Computed values

| compound | symmetry | case | theory | remark | result | measured |
|---|---|---|---|---|---|---|
| Mg4 Ni1 O5 | No. 12 | parallel magnetic moments | PBEsol+SOC | - | largest spin moment on one atom 1.519 μB; largest orbital moment on one atom, in size 0.131 μB | - |
| rutile VO$_{2}$ | - | 90° spiral magnetic order | PBEsol | - | largest spin moment on one atom 0.679 μB; energy relative to the parallel start 47.25 meV per V atom; density of states within about 0.4 eV of the Fermi level 0.731 states/eV per atom | - |
| langasite-type Sr$_{3}$Fe$_{3}$Si$_{2}$SbO$_{14}$ | - | 120-degree spin ordering | r2SCAN | - | largest spin moment on one atom 3.727 μB; energy relative to the parallel start -27.06 meV per Fe atom | Sr3Fe3Si2SbO14 (P321): ordered moment = 4.31 μB (for Fe, 1.8 K, neutron powder diffraction) |
| Mn1 O6 Sr2 Te1 | No. 87 | (100) surface, film 5.6 angstroms in thickness | r2SCAN | not the ground state | largest spin moment on one atom 2.445 μB | - |
| Sr2CoReO6 | I4/m | - | LAK | doubtful | largest spin moment on one atom 2.747 μB | - |
| Fe1 La2 Mg1 O6 | No. 12 | - | HSE06 | - | largest spin moment on one atom 1.962 μB | - |
| tetragonal Sr$_{2}$NiWO$_{6}$ | - | Cu$_\text{Ni}$, site fraction 1/4 | r2SCAN | doubtful | largest spin moment on one atom 1.689 μB | - |
| Ca1 O5 V2 | No. 59 | - | BEEF-vdW | - | largest spin moment on one atom 0.939 μB | - |
| Co1 K1 O2 | No. 129 | - | LDA+U | not the ground state | largest spin moment on one atom 2.986 μB | - |
| I4 Mn1 Rb2 | No. 139 | biaxially strained by -0.75% in the (001) plane | optB86b-vdW+U | - | largest spin moment on one atom 4.583 μB | - |
| Ba6 Co1 Ge3 Ni2 | No. 8 | - | LDA | doubtful | largest spin moment on one atom 0.000 μB | - |
| Nb2TiVO8 | Imm2 | (100) surface, 10.0 Å film | HSE06 | doubtful: a label or description may not fit the structure that was computed | largest spin moment on one atom 2.093 μB | - |